First-principles data

formula, space group, system, method, remark, result, measured
Co2N, Pnnm, -, r2SCAN meta-GGA, -, mean on site force constant (Co) 163 N/m; mean on site force constant (N) 210 N/m, -
SrAg2InAl, Imm2, -, r2SCAN meta-GGA, -, elastic constant (C44) 17.8 GPa; elastic constant (C55) 23.9 GPa; elastic constant (C66) 13.7 GPa, -
MgGa3, Pm-3m, -, AM05, -, density of states within about 0.2 eV of the Fermi level 0.355 states/eV per atom, -
SrPt3Al2, P6/mmm, -, r2SCAN meta-GGA, -, shear modulus 75 GPa; Young's modulus 191 GPa, -
BaCa6Mg, R-3m, -, r2SCAN meta-GGA, -, permittivity at 633 nm (ε1) -9.0; permittivity at 633 nm (ε2) 5.6, -
Cu2AlBSe4, I-4, -, r2SCAN + SOC, -, undoped carriers of each sign (900 K) 1e+15 per cm³, -
LaTiGe3, P63/mmc, mobile holes (h⁺), r2SCAN + SOC, "The undoped crystal's own electrons and holes change the coefficient by 10 μV/K or more up to 10²¹ per cm³ at 300 K, up to 10²¹ at 600 K and up to 10²¹ at 900 K, and the second set's often at heavier doping and lower temperature too. Those values, of which some even have their sign reversed, hang on the overlap, and on giving electrons and holes the same relaxation time. HSE06 gives these bands no gap", Seebeck coefficient at 900 K (doping 1e+18 per cm³) -14 μV/K; Seebeck coefficient at 900 K (doping 1e+19 per cm³) -13 μV/K; Seebeck coefficient at 900 K (doping 1e+20 per cm³) -13 μV/K; Seebeck coefficient at 900 K (doping 1e+21 per cm³) -7 μV/K, -
Y3Mg4S8, C2/m, -, r2SCAN meta-GGA, -, absorption of a small sphere in water (400 to 700 nm) 1.5 μm²/μm³; absorption of a small sphere in water (700 to 1350 nm) 11 μm²/μm³, -
C14H10N2O6V, P-1, -, r2SCAN+rVV10, -, mean Bader basin volume (N) 12.7 Å³; mean Bader basin volume (H) 5.4 Å³; mean Bader basin volume (V) 7.6 Å³; mean Bader basin volume (C) 9.6 Å³; mean Bader basin volume (O) 16.8 Å³, -
Ag3PO4, I-42m, -, r2SCAN + SOC, "The undoped crystal's own electrons and holes change the coefficient by 10 μV/K or more up to 10¹⁹ per cm³ at 600 K and up to 10²⁰ at 900 K, and the second set's often at heavier doping and lower temperature too. Those values, of which some even have their sign reversed, hang on the gap, and on giving electrons and holes the same relaxation time. r2SCAN usually makes a gap too narrow. HSE06 gives these bands a gap of 1.64 eV", undoped carriers of each sign (300 K) 9.4e+15 per cm³; undoped carriers of each sign (600 K) 1.7e+18 per cm³; undoped carriers of each sign (900 K) 1.3e+19 per cm³, -
K2AgLaCl6, P21/c, -, r2SCAN+rVV10, -, field gradient Vzz (K) -0.87 ×10²¹ V/m²; field gradient's asymmetry (K) 0.51; quadrupole coupling size (K) 1.27 MHz; highest NQR line (K) 0.664 MHz; field gradient Vzz (Ag) 1.60 ×10²¹ V/m²; field gradient's asymmetry (Ag) 0.68, -
CsMoBr4, P21/c, temperature: 300, Boltzmann equation in r2SCAN, -, "mean width of the phonons, as a share of their frequency, in r2SCAN at 300 K 5.9 %; share of the lattice thermal conductivity that is tunnelling between modes in r2SCAN at 300 K 46 %", -
Ba2Zn2O2TeSe, P3m1, holes, r2SCAN + SOC, -, "highest power factor over relaxation time (with a coefficient of at least 100 microvolt per K, 900 K) 9.4 ×10¹⁰ W/(m K² s)", -
Y2IrGe, P21/m, (100) facet, r2SCAN meta-GGA, -, surface energy 1.17 J/m², -
Sc3NbCo4, I4/mmm, -, r2SCAN meta-GGA, -, states at the Fermi level 0.39 per eV per atom, -
Fe9(OH)27·5H2O, P1, -, r2SCAN+U+rVV10, -, shear modulus 42 GPa; Young's modulus 106 GPa, -
Ni2ZnGe, Fm-3m, "Va_Ge^0 center, Ge-rich", r2SCAN meta-GGA, ends as Ni on Ge's site beside a vacancy of Ni, unrelaxed formation energy 1.70 eV; change of net moment 0.0 μB, -
BaMg3Ag, P21/m, -, r2SCAN meta-GGA, -, states at the Fermi level 0.48 per eV per atom, -
La5Ni2Au, I4/mcm, -, r2SCAN meta-GGA, -, bulk modulus 50 GPa, -
Cs2RbTl2Br7, I4/mmm, -, r2SCAN+rVV10, -, states at the Fermi level 0.19 per eV per atom, -
Nb3Mo3SnSi, R3, -, r2SCAN meta-GGA, -, calculated band gap 0.00 eV, -
B3 BeS, -, "biaxial ε_∥ = +1%, (001) plane", DFT (PBEsol), -, "hole mass (harmonic mean over directions) 0.493 m_e; energy relative to the unstrained cell 1.315 meV/atom; mean in-plane stress, positive in tension 1.669 GPa", -
Ba2InBi5, I4mm, -, HSE06 hybrid DFT, -, energy of formation -0.51 eV per atom, -
Cd5ZnSe2Te4, P3m1, -, Stillinger-Weber (force field), -, lowest optical phonon at the zone centre (negative if imaginary) 26.31 cm⁻¹, -
CoNi2Ir, Pmm2, -, r2SCAN meta-GGA, -, states at Fermi level with spin-orbit coupling 1.05 per eV per atom; cohesive energy with spin-orbit coupling 5.03 eV/atom, -
Sc4SeS2, Cmcm, (130) facet, r2SCAN+rVV10, -, surface energy 0.98 J/m², -
cotunnite-type PbBr2, Pnma, -, evGW@r2SCAN, -, calculated smallest direct gap 4.766 eV, "band gap 4.1 eV (8 K, two-photon excitation spectroscopy)"
Hg3S2Se, P-4m2, -, TASK, -, calculated band gap 0.20 eV, -
YAgInSn, Pmmm, -, r2SCAN meta-GGA, -, field gradient Vzz (Y) -1.47 ×10²¹ V/m²; field gradient's asymmetry (Y) 0.46; field gradient Vzz (Ag) 1.59 ×10²¹ V/m²; field gradient's asymmetry (Ag) 0.69; field gradient Vzz (In) 10.7 ×10²¹ V/m²; field gradient's asymmetry (In) 0.64, -
CaPbMg14Te16, Pmm2, -, r2SCAN meta-GGA, -, volume 35.2 Å³ per atom, -
Ga27As26N, P1, "Mg_Ga center, at (0.7, 0.38, 0.38) on Wyckoff site 1a, growth optimized to form this defect", r2SCAN with HSE06 band edges, -, formation energy with Fermi level at valence band top (charge 0) 0.51 eV; formation energy with Fermi level at valence band top (charge -1) 0.54 eV, -
SrLaS2F, P4/nmm, -, r2SCAN meta-GGA, -, mean phonon frequency (Sr) 124 cm-1; mean phonon frequency (La) 109 cm-1; mean phonon frequency (S) 193 cm-1; mean phonon frequency (F) 254 cm-1, -